orthorhombic AuPd$_{4}$Ti$_{3}$ (Pmma) by r2SCAN → electrons per atom (filled shells, Ti 3d) 2.8, band centre from the Fermi level (filled shells, Ti 3d) -1.97 eV, electrons per atom (filled shells, Pd 4d) 9.3, band centre from the Fermi level (filled shells, Pd 4d) -3.63 eV, electrons per atom (filled shells, Au 5d) 9.6, band centre from the Fermi level (filled shells, Au 5d) -5.20 eV
hexagonal Ta$_{2}$CN (P$\bar{6}$m2), (11$\bar{2}$0) face, 8.9 Å thick film by LDA → work function 4.22 eV
LiNiBr4 (P21/c) by r²SCAN+U+rVV10 → volume 23.4 Å³ per atom
Hf2CoAu (P21/m), (010) surface, 8.3 Å film by r2SCAN → work function 4.06 eV
cubic Y$_{3}$MgC (Pm$\bar{3}$m), under uniaxial strain of +2% in the [110] direction by SevenNet-0 (machine-learned potential) → volume 24.9 Å³ per atom
Cs3PdCl6 (P21/c) by r²SCAN+rVV10 → net moment 0.00 μB per atom
orthorhombic ordered Hg$_{0.5}$Cd$_{0.5}$Te (Pbam) by r²SCAN+D3 → bulk modulus 27 GPa, shear modulus 12 GPa, Young's modulus 30 GPa
HfNb5CrN7 (I4mm) by PBEsol → net moment 0.14 μB per atom
monoclinic Ga$_{3}$Co$_{2}$Mg$_{2}$ (C2/m), +2% equibiaxial strain in (001) by r2SCAN → density of states within about 0.2 eV of the Fermi level 0.573 states/eV per atom, energy relative to the unstrained cell 4.010 meV/atom, mean in-plane stress, positive in tension 2.138 GPa
1T-TaS2 (P-3m1) by rev-vdW-DF2 → volume 19.2 Å³ per atom [experiment: TaS2 (Fmm2): volume = 35.06 Å³/atom (diffraction)]
cubic W$_{3}$Ti (Fm$\bar{3}$m) by r2SCAN → reflectance (450 nm) 51 %, reflectance (550 nm) 54 %, reflectance (633 nm) 53 %, reflectance (650 nm) 54 %
orthorhombic Ga$_{4}$RuY (Pmma) by r2SCAN → states at the Fermi level per eV per atom of its element (Y 4d) 0.33, states at the Fermi level per eV per atom of its element (Ru 4d) 0.49, states at the Fermi level per eV per atom of its element (Ga 4s) 0.021, states at the Fermi level per eV per atom of its element (Ga 4p) 0.21